At the r²SCAN level, tetragonal Ra4ThHg5 (P4/mmm) shows a magnetic moment of 0.00 μB per atom.
According to r2SCAN+rVV10, orthorhombic silver indium sulfide has a magnetic moment of 0.00 μB per atom.
At the PBEsol level, Mn3Ga (P63/mmc) (at 2 GPa) (remark: not the ground state) shows a magnetic moment of 0.76 μB per atom. Measurements on Mn3Ga (tetragonal D0_22, I4/mmm) at ambient pressure find a saturation moment per atom of 0.25 μB (approximate value).
According to r²SCAN, cubic Hf2TiN4 (Fd-3m) has a magnetic moment of 0.00 μB per atom.
According to BLYP, orthorhombic GdNi (Cmcm) (remark: in its own antiferromagnetic order) has a magnetic moment of 0.00 μB per atom. Experimentally, it has a saturation moment per atom of 3.6 μB (orthorhombic CrB type, earlier magnetization measurement).
According to r²SCAN, CrPd3Au (C2/c) (spins alternating (001) planes) has a magnetic moment of 0.00 μB per atom.
At the HSE06 level, tetragonal ZnGeMoO6 (P-42_1m) shows a magnetic moment of 0.00 μB per atom.
According to r²SCAN, rock-salt YN (Fm-3m) has a magnetic moment of 0.00 μB per atom.
According to r²SCAN, monoclinic Cs2NbF6 (C2/m) has a magnetic moment of 0.11 μB per atom.
According to r²SCAN, tetragonal MgFe4Ge6 (I-42m) has a magnetic moment of 0.00 μB per atom.
According to r²SCAN, orthorhombic Cu3InGa7AlAs6S6 (Pmm2) has a magnetic moment of 0.00 μB per atom.
According to rev-vdW-DF2, tetragonal ordered FeS0.25Te0.75 (P4mm) ((001) biaxial strain, ε_∥ = +4.5%, ε_⊥ = 0) has a magnetic moment of 0.50 μB per atom.
At the HSE06 level, hexagonal Sr3MnN3 (P6_3/m) (AFM stacking of FM (0001) layers) shows a magnetic moment of 0.00 μB per atom.
At the r²SCAN level, orthorhombic Fe2IrPt2 (Immm) shows a magnetic moment of 0.00 μB per atom.
According to r²SCAN, tetragonal AgCuIrF6 (P4_2nm) has a magnetic moment of 0.11 μB per atom.
According to r²SCAN, LaBe13 (Fm-3c) has a magnetic moment of 0.00 μB per atom.